formula & symmetry & system & method & remark & result & lab value \\
\hline
monoclinic HfZrTiPd4As4 & Pm & - & DFT-r2SCAN & - & number of 5d electrons per hafnium atom in filled states 3.0; band center ε_5d − EF of occupied Hf states -3.15 eV; number of 4d electrons per zirconium atom in filled states 3.1; band center ε_4d − EF of occupied Zr states -3.02 eV; number of 3d electrons per titanium atom in filled states 2.8; band center ε_3d − EF of occupied Ti states -2.20 eV & - \\
monoclinic NiAl4 & C2/c & - & DFT-r2SCAN & - & atomic volume 14.9 Å3/atom & - \\
rhombohedral Cu3NbSe3S & R3m & evaluated at temperature T = 600 K & DFT-r2SCAN & - & κL 2.3 W/(m·K); lattice thermal conductivity κl in the absence of isotopic disorder 2.3 W/(m·K); polycrystalline lattice thermal conductivity (100 nm grain size) 1.6 W/(m·K); lattice heat diffusivity 1.2 mm²/s; CV per unit volume 1.84 MJ/(m³ K); Cv-weighted anharmonic phonon linewidth as % of frequency 5.3 & - \\
hexagonal BN(0001) covered by IrO2(110) & - & - & r2SCAN+rVV10 & - & minimum interfacial distance 1.61 angstrom; dipole potential step across the interface 0.505 eV & - \\
monoclinic La2Y2PSbBi2 & P2/m & biaxial ε∥ = +1.2%, (100) plane & DFT-r2SCAN & - & lowest Γ-point phonon frequency excluding acoustic modes (imaginary reported as negative) 54.55 1/cm & - \\
tetragonal AgBi2CuO2Se2 & P-4m2 & mobile electrons & r2SCAN+SOC & The undoped crystal's own electrons and holes change the coefficient by 10 μV/K or more up to 10¹⁸ per cm³ at 600 K and up to 10¹⁹ at 900 K, and the second set's often at heavier doping and lower temperature too. Those values hang on the gap, and on giving electrons and holes the same relaxation time. r2SCAN usually makes a gap too narrow. HSE06 gives these bands a gap of 0.83 eV & absolute Seebeck coefficient S(T = 600 K) at doping level N = 1e+18 cm⁻³ -249 μV/K; absolute Seebeck coefficient S(T = 600 K) at doping level N = 1e+19 cm⁻³ -240 μV/K; absolute Seebeck coefficient S(T = 600 K) at doping level N = 1e+20 cm⁻³ -110 μV/K & - \\
trigonal BaYb2Sb2 & P-3m1 & - & DFT-HSE06 & - & calculated Eg 1.44 eV & - \\
c-BN(100) covered by triclinic HfZrO4(001) [baddeleyite (001)] & - & - & r2SCAN+rVV10 with HSE06 band edges & - & valence band offset of the film with respect to the substrate -1.55 eV; conduction band offset of the film with respect to the substrate -1.97 eV & - \\
AgIn$_2$PSe$_2$ & #119 & Sm on the Ag site & DFT-HSE06 & further charges may be stable; 4f levels left out & (+2/+1) thermodynamic transition level above the valence band edge 0.82 eV; (+2/+1) thermodynamic transition level below the conduction band edge 0.04 eV; (+1/0) thermodynamic transition level above the valence band edge 0.85 eV; (+1/0) thermodynamic transition level below the conduction band edge 0.01 eV & - \\
rutile MnF2 & P42/mnm & - & r2SCAN+U & - & E_f -2.95 eV per atom & formation enthalpy -190 kcal/mol (298 K) \\
hexagonal LiAlTa2O5 & P-6c2 & - & DFT-HSE06 & - & calculated Eg 1.52 eV & - \\
AgAlSe2 & P-4m2 & - & DFT-HSE06 & - & calculated Eg 1.85 eV & AgAlSe2 (I-42d): band gap 2.55 eV \\
(010) monoclinic Cd3O2S surface & Cc & outermost layer CdO, subsurface S & DFT-r2SCAN & - & specific surface energy 0.64 J/m^2 & - \\
tetragonal Cu4AgAu5 & P4/mmm & - & DFT-r2SCAN & - & ε2^inter(3 eV) 7.0; ε2^inter(5 eV) 4.7 & - \\
β-Ga0.5Al1.5O3–β-Ga1.25Al0.75O3 heterointerface (substrate: β-Ga0.5Al1.5O3(001)) & - & - & a dielectric-dependent hybrid+SOC & this method failed a lab check: barrier for holes & valence band offset of the first layer with respect to the second layer -0.189 eV & - \\
α-Ga4GeO8 & - & interstitial oxygen (O_i), in the growth environment that most promotes this defect & r2SCAN with HSE06 band edges & - & ΔEf(q = +1) with the Fermi energy at the VBM 1.64 eV; ΔEf(q = 0) with the Fermi energy at the VBM 3.12 eV; ΔEf(q = -1) with the Fermi energy at the VBM 6.12 eV; ΔEf(q = -2) with the Fermi energy at the VBM 8.11 eV & - \\